DFT results

AlCu$_{2}$InNi$_{2}$Zr$_{2}$ (P$\bar{4}$m2) by DFT-r2SCAN -> g(E$_{F}$) 0.41 per eV per atom
cubic TiC(100) covered by orthorhombic Ni$_{3}$B(010) by r2SCAN+rVV10 -> work of interfacial separation 3.73 J/m2, smallest cross-interface atomic separation 1.85 Å, work function difference (Ni$_{3}$B minus TiC) 0.292 eV
B$_{2}$O$_{4}$Zn(1 0 3) surface (I$\bar{4}$) by DFT-r2SCAN -> surface formation energy 1.23 J/m2
a-ZrO$_{2}$/crystalline Nb$_{3}$Pt interface, with 2 O/nm² at the interface by r2SCAN with HSE06 band edges (remark: a learned potential made the glass; doubtful) -> Schottky barrier to the valence band 4.031 eV
tetragonal BLiO$_{2}$ by DFT-HSE06 -> calculated band gap 9.21 eV [experiment: BLiO2 (P21/c): optical gap 7.56 eV (vacuum-UV transmission cutoff)]
In$_{3}$Mg$_{4}$Sn$_{2}$ (P$\bar{1}$) by DFT-r2SCAN -> occupation n_5p per Sn atom 3.2, normalized first moment of the occupied Sn 5p projected density of states about E$_{F}$ -2.97 eV
RbK3ZnSb2 (P63/mmc) by r2SCAN+rVV10 -> m$_{h}$ (∥ ab) 10 m0, m*$_{h}$,∥c 0.87 m0
BaInIr (P2$_{1}$/c) by DFT-r2SCAN -> Im ε$_{inter}$ at ħω = 0.5 eV 55, Im ε$_{inter}$ at ħω = 0.75 eV 33, Im ε$_{inter}$ at ħω = 1 eV 22, Im ε$_{inter}$ at ħω = 1.25 eV 17, Im ε$_{inter}$ at ħω = 1.5 eV 12, Im ε$_{inter}$ at ħω = 2 eV 11
BiGaIr2S6 (P21/m), Mn on Ir's site, site 2e at 0.25 0.25 0.75 by r2SCAN with HSE06 band edges (remark: further charges may be stable) -> E$_{ZPL}$ (electron capture, initial charge 0) 1.03 eV, lattice relaxation energy for electron capture by the 0 charge state 0.26 eV, average vibrational quantum for electron capture by a centre of charge 0 29 meV, emission peak energy for radiative electron capture in charge state 0 0.77 eV
tetragonal FeGa$_{3}$(001) covered by cubic VN(100) by r2SCAN+rVV10 -> smallest cross-interface atomic separation 2.14 Å, interface dipole Δ -0.43 eV
melt-quenched amorphous Fe-P-Co (24 at.% P and 7 at.% Co, balance Fe) by DFT-r2SCAN (remark: a learned potential made the glass) -> density ρ 7.10 g/cc
CuS$_{3}$Ta (Pnma) by DFT-r2SCAN -> electron Fröhlich coupling constant 0.958, electron polaron binding energy 27 meV, Fröhlich coupling constant α for holes 1.10, E$_{bind}$ of the hole polaron 31 meV, hole effective mass including the polaron correction 1.7 m0, average ħω_LO 28 meV